Calculated properties

Compound  Symmetry  Case  Theory  Remark  Result  experiment
1T-tin(IV) selenide  -  two-dimensional (2D) nanosheet, 2-layer  PBE+D3(BJ)  -  cleavage energy Ecl 0.37 J/m^2  -
KNb₃O₆(SeO₃)₂  R-3m  (10-14) surface plane  r2SCAN+rVV10  -  surface semi-local DFT ionization potential (IP) 7.82 eV; surface electron affinity χ from a semilocal functional 4.44 eV  -
TaS2  R-3m  sheet, 2 layers  PBE+D3(BJ)  -  cleavage energy Ecl 0.55 J/m^2  -
2H-tin(IV) sulfide  P-3m1  under biaxial strain of -2% in the (0001) plane  PBE+D3  -  CBM effective mass 0.39 m_0  -
hcp elemental silver  -  under biaxial strain of +1% in the (0001) plane  GGA-PBEsol  -  D(E) averaged from about 0.2 eV below to about 0.2 eV above EF 0.291 states/eV per atom; average electron speed at the Fermi level 12.82 10⁵ m/s; intraband plasma frequency ωp (isotropic average) 8.944 eV; intraband plasma frequency ωp (E ∥ ab) 8.884 eV; ωp ∥ c 9.061 eV; direction-averaged resistivity scaling figure of merit (ρ0λ) 8.314 10⁻¹⁶ Ω m²  unstrained Ag (Fm-3m): plasma energy 9 eV, plasma energy 9.2 eV (Drude fit with constant interband permittivity), plasma energy 9.02 eV (Drude fit to optical data)
RbZr₂N₃  I4/mmm  -  PBEsol, harmonic  -  lowest zone-centre optic phonon wavenumber calculated with PBEsol (negative when imaginary) 116 1/cm; PBEsol maximum zone-center phonon frequency without the nonanalytic term 752 1/cm; lowest cell-doubling zone-boundary phonon frequency from PBEsol (imaginary frequencies given as negative) 77 1/cm; GGA-PBEsol frequency of the leading phonon instability (negative, 0 if absent) 0 1/cm; PBEsol highest phonon frequency ω_max 903 1/cm; average phonon wavenumber in GGA-PBEsol 323 1/cm  -
RbCaSb  P4/nmm  -  r²SCAN  -  ρ 3.33 g/cm^3; energy above the convex hull of competing phases -109 meV atom⁻¹; E_coh 2.79 eV atom⁻¹  -
NiMn₂TeO₆  P2₁/c  -  r2SCAN+U  -  ρ 6.03 g/cm^3; energy above the convex hull of competing phases 26 meV atom⁻¹  -
WMn₂FeCo₄  P4/mmm  -  r²SCAN  -  ρ 9.96 g/cm^3; E_coh 4.87 eV atom⁻¹; total DOS at the Fermi energy 0.45 per eV per atom  -
antifluorite disodium telluride  -  -  PET-OMAD-S (machine-learned potential)  -  polycrystalline shear modulus in the Voigt-Reuss-Hill approximation 9.51 GPa; polycrystalline Young's modulus (Hill) 24.46 GPa; elastic constant C11 30.91 GPa; elastic constant C12 13.19 GPa; elastic constant C44 9.97 GPa; maximum zone-centre phonon frequency ω_max of the modelled cell 190.3 1/cm  -
LiNbN₂  R-3m  -  r2SCAN, harmonic  -  lowest zone-center optical phonon frequency from r2SCAN (imaginary modes shown as negative) -97 1/cm; r2SCAN wavenumber of the highest optical mode at Γ excluding the non-analytical term 670 1/cm; lowest wavenumber of the cell-doubling phonons calculated with r2SCAN (negative if imaginary) -118 1/cm; r²SCAN minimum phonon frequency (negative if imaginary, otherwise set to 0) -118 1/cm; upper limit of the r2SCAN phonon spectrum 707 1/cm  -
BaPdP₂  I4/mmm  NM calculation  r²SCAN  -  ρ 5.28 g/cm^3; E_coh 4.04 eV atom⁻¹; total DOS at the Fermi energy 0.06 per eV per atom  -
InGa₃Al₂P₆  Pm  -  GGA-PBE  -  εs 12.3  -
Eu₂(SO₄)F₂  C2  -  r²SCAN  the magnetic order is undecided  net spin moment 1.56 μB/atom  -
B2 AgCd  -  at 6 GPa  WC  -  D(E) averaged from about 0.2 eV below to about 0.2 eV above EF 0.240 states/eV per atom; average electron speed at the Fermi level 14.80 10⁵ m/s  -
Sn3Si5  P-43m  -  GGA-PBE  -  mh* (harmonic average over directions) 0.130 m_0; polycrystalline shear modulus in the Voigt-Reuss-Hill approximation 41.49 GPa; polycrystalline Young's modulus (Hill) 102.0 GPa; maximum zone-centre phonon frequency ω_max of the modelled cell 412.4 1/cm; ΔE_mix vs. Fd-3m Sn and Fd-3m Si 141.8 meV atom⁻¹; Hill-averaged Poisson ratio 0.229  -
HgF₂ (mercury(II) fluoride)  Fm-3m  -  GGA-PBEsol  doubtful  average linear thermal expansion coefficient at 300 K 25.83 ×10⁻⁶ K⁻¹; Grüneisen parameter at 300 K 2.924  -
BeAsP  P2₁  -  HSE  without LO-TO splitting  highest optical phonon frequency at Γ 629 1/cm  -
Mn₂WO₆  P-31c  -  r2SCAN+rVV10  -  calculated band gap 0.77 eV  -
rutile iridium dioxide  -  -  RPBE  -  D(E) averaged from about 0.2 eV below to about 0.2 eV above EF 0.516 states/eV per atom  -
AgBiOCl2  Cmcm  sheet, 2 layers  r2SCAN+D3(BJ)  doubtful: the cells may differ in a second way, such as a distortion that only some of them made, so their differences needn't come from the stated change  mh* (harmonic average over directions) 2.414 m_0  -
ZrPdAs  P-62m  NM calculation  r²SCAN  -  G-modulus 57 GPa; E-modulus 151 GPa  -
BN (boron nitride)  F-43m  at 4 GPa  GGA-PBEsol  without LO-TO splitting  highest optical phonon frequency at Γ 1062 1/cm  BN (zinc blende (cubic), F-43m) at ambient pressure: highest zone-centre phonon 1056 cm⁻¹ (Raman scattering)
LiBSiO4  I-4  -  GGA-PBEsol  -  a 4.407 angstrom; c 6.837 angstrom; ρ 2.747 g/cm^3; mean nearest-neighbour (NN) spacing 1.575 angstrom; smallest first-neighbour distance of boron 1.473 angstrom; longest B–neighbour distance in the first coordination sphere 1.473 angstrom  a = 4.379, c = 6.778 Å (single crystal, single-crystal diffraction)
PdS  P42/mmc  -  r²SCAN  -  calculated band gap 0.00 eV  PdS (P42/m): optical gap 1.6 eV (at an unstated temperature)
Li₂YBiS₄  R-3m  -  GGA-PBE  -  CBM effective mass 0.30 m_0  -
PbAuF8  P-1  -  r²SCAN  -  E_form -1.51 eV atom⁻¹  -
B2 ruthenium monoaluminide  Pm-3m  -  AM05  -  D(E) averaged from about 0.2 eV below to about 0.2 eV above EF 0.778 states/eV per atom; average electron speed at the Fermi level 5.668 10⁵ m/s  -
La₂CI₂  R-3m  -  r2SCAN+D4  -  E_form -1.11 eV atom⁻¹  -
TiNi₆Si  P4/mmm  -  r²SCAN  -  E_form -0.43 eV atom⁻¹  -
CuSbTe₂ (copper antimony ditelluride)  P6₃mc  -  HSE  -  calculated smallest direct gap 0.84 eV; ρ 6.44 g/cm^3; energy above the convex hull of competing phases 20 meV atom⁻¹  -
Lu₃Pt  Pnma  -  r²SCAN  -  E_form -0.77 eV atom⁻¹  -